Simulation summary

We ran PBEsol+DMFT on Al2NiS4 (space group C2/m, #12) (at the lattice parameters of NiCr2S4) and found that its electronic heat capacity coefficient γ is 15.253 mJ/(mol K²).

When AgNi6Sb (space group P-6m2, #187) (at the lattice parameters of Ni6InSb) is calculated with PBEsol+DMFT, the electronic heat capacity coefficient γ is 52.008 mJ/(mol K²).

When the (100) facet of Cu3Ni2Y2 (space group C2/m, #12) (t_film = 4.4 Å) is calculated with PBEsol+DMFT, the electronic heat capacity coefficient γ is 7.280 mJ/(mol K²).

We ran PBEsol+DMFT on Ag3CoSc4 (space group P4/mmm, #123) (+3.6% axial strain along [001] at fixed cross-section) and found that its electronic heat capacity coefficient γ is 18.640 mJ/(mol K²).

When SrMoO3 (space group Imma) is calculated with PBEsol+DMFT, the electronic heat capacity coefficient γ is 6.330 mJ/(mol K²). When SrMoO3 (Imma) is measured, the Sommerfeld coefficient is 7.9 mJ/(mol K²) (roughly, from the heat capacity, on single crystals).

When AlPtPd2 (space group P4/mmm, #123) is calculated with PBEsol+DMFT, the electronic heat capacity coefficient γ is 6.364 mJ/(mol K²).

When Mo5Ni6Al (space group Immm) (on the lattice of Fe5Ni6Al) is calculated with PBEsol+DMFT, the electronic heat capacity coefficient γ is 28.61 mJ/(mol K²).

When a (001) slab of W3Ta2 (~8 Å thick ({100} of the parent cubic lattice), outermost W replaced by Nb) is calculated with PBEsol+DMFT, the electronic heat capacity coefficient γ is 16.240 mJ/(mol K²).

When Ni2SSe2 (space group R-3m, #166) is calculated with PBEsol+DMFT, the electronic heat capacity coefficient γ is 9.050 mJ/(mol K²).

When Mo2SnCGe2 (space group I-4m2, #119) is calculated with PBEsol+DMFT, the electronic heat capacity coefficient γ is 9.024 mJ/(mol K²).

When YNiB2 (space group Amm2) (at 4 GPa) is calculated with PBEsol+DMFT, the electronic heat capacity coefficient γ is 7.016 mJ/(mol K²).

We ran PBEsol+DMFT on ZrVS2Se2 (space group C2/m, #12) and found that its electronic heat capacity coefficient γ is 25.212 mJ/(mol K²).

We ran PBEsol+DMFT on AuNi2Pt3 (space group P4/mmm, #123) and found that its electronic heat capacity coefficient γ is 39.768 mJ/(mol K²).

When Al2AgCuCo4 (space group Cmmm, #65) is calculated with PBEsol+DMFT, the electronic heat capacity coefficient γ is 98.80 mJ/(mol K²).

We ran PBEsol+DMFT on NbZr2CN2 (space group Imm2) and found that its electronic heat capacity coefficient γ is 4.956 mJ/(mol K²).

When AlNiFeTi (space group F-43m, #216) is calculated with PBEsol+DMFT, the electronic heat capacity coefficient γ is 13.984 mJ/(mol K²).